Simulation summary

Ba<sub>2</sub>Ta<sub>2</sub>O<sub>7</sub> (Cmcm); r²SCAN (remark: without LO-TO splitting); highest phonon wavenumber at q = 0 (without LO–TO splitting): 866 cm-1
Mg3HgS2Se2 (R3m), on the lattice of Cd3HgS2Se2; PBEsol (remark: without LO-TO splitting); highest phonon wavenumber at q = 0 (without LO–TO splitting): 337 cm-1
C<sub>8</sub>H<sub>16</sub>B<sub>2</sub>CaN<sub>4</sub> (Ccce); r²SCAN+rVV10 (remark: has imaginary modes; without LO-TO splitting); highest phonon wavenumber at q = 0 (without LO–TO splitting): 3191 cm-1
La3CuSnSe7 (lanthanum copper tin selenide) (P63, #173), +2.4% biaxial strain in the (0001) plane, other dimensions held; r²SCAN (remark: without LO-TO splitting); highest phonon wavenumber at q = 0 (without LO–TO splitting): 256 cm-1
t-BaSnF4; r²SCAN+rVV10 (remark: without LO-TO splitting); highest phonon wavenumber at q = 0 (without LO–TO splitting): 457 cm-1; vs measured: highest zone-centre phonon = 467 cm⁻¹ (powder, Raman at ambient pressure)
Na<sub>2</sub>InGaSe<sub>4</sub> (I-4), under an applied pressure of 1.5 GPa; PBEsol (remark: doubtful: it relaxed to a cell whose proportions differ from the given one's by over 8%; without LO-TO splitting); highest phonon wavenumber at q = 0 (without LO–TO splitting): 262 cm-1
TiNiGa (P-62m), -1% (10-10) biaxial strain; MACE-MPA-0 (machine-learned potential) (remark: without LO-TO splitting); highest phonon wavenumber at q = 0 (without LO–TO splitting): 248 cm-1
IrS<sub>2</sub> (P4<sub>2</sub>/mnm); PET-MAD-S 1.6 (machine-learned potential) (remark: without LO-TO splitting); highest phonon wavenumber at q = 0 (without LO–TO splitting): 489 cm-1
LaBiAl<sub>2</sub>O<sub>6</sub> (Imm2), -1.5% [100] uniaxial strain; SevenNet-0 (machine-learned potential) (remark: without LO-TO splitting); highest phonon wavenumber at q = 0 (without LO–TO splitting): 728 cm-1
triclinic InAsSSe3 (P1, #1); PBEsol (remark: without LO-TO splitting); highest phonon wavenumber at q = 0 (without LO–TO splitting): 374 cm-1
TiGe3 (Cmcm); MACE-MPA-0 (machine-learned potential) (remark: without LO-TO splitting); highest phonon wavenumber at q = 0 (without LO–TO splitting): 258 cm-1
AlBAs2 (P-4m2), -0.5% biaxial strain in the (001) plane; PBEsol (remark: without LO-TO splitting); highest phonon wavenumber at q = 0 (without LO–TO splitting): 608 cm-1
BaMgF<sub>6</sub> (C2/m); r²SCAN (remark: without LO-TO splitting); highest phonon wavenumber at q = 0 (without LO–TO splitting): 547 cm-1
InMoO4 (P21/c); r²SCAN+U (remark: without LO-TO splitting); highest phonon wavenumber at q = 0 (without LO–TO splitting): 794 cm-1
NbTaMo4 (Cmmm), +4.5% shear strain between [100] and [001]; PBEsol (remark: without LO-TO splitting); highest phonon wavenumber at q = 0 (without LO–TO splitting): 268 cm-1
EuRuAs (P4/nmm); rVV10 (remark: without LO-TO splitting); highest phonon wavenumber at q = 0 (without LO–TO splitting): 227 cm-1
BiCrF6 (R-3); PET-OMat-S (machine-learned potential) (remark: doubtful: it relaxed to a cell whose proportions differ from the given one's by over 8%; without LO-TO splitting); highest phonon wavenumber at q = 0 (without LO–TO splitting): 574 cm-1
Bi<sub>3</sub>GeS<sub>6</sub> (Cmc2<sub>1</sub>); r²SCAN+rVV10 (remark: has imaginary modes; without LO-TO splitting); highest phonon wavenumber at q = 0 (without LO–TO splitting): 365 cm-1
Y<sub>3</sub>Ag<sub>2</sub>Ga (P4/mmm); r²SCAN (remark: without LO-TO splitting); highest phonon wavenumber at q = 0 (without LO–TO splitting): 157 cm-1
CdZn3Se2Te2 (Pm), -1.2% biaxial strain in the (010) plane; PET-MAD-S 1.6 (machine-learned potential) (remark: without LO-TO splitting); highest phonon wavenumber at q = 0 (without LO–TO splitting): 214 cm-1
ScAgCd<sub>2</sub> (Fm-3m); HSEsol (remark: without LO-TO splitting); highest phonon wavenumber at q = 0 (without LO–TO splitting): 219 cm-1
LaZrBi (P4/nmm); r²SCAN (remark: without LO-TO splitting); highest phonon wavenumber at q = 0 (without LO–TO splitting): 197 cm-1
CrB (Cmcm); r²SCAN (remark: without LO-TO splitting); highest phonon wavenumber at q = 0 (without LO–TO splitting): 827 cm-1
BaMg2(PO4)2 (P-3); r²SCAN (remark: has imaginary modes; without LO-TO splitting); highest phonon wavenumber at q = 0 (without LO–TO splitting): 1187 cm-1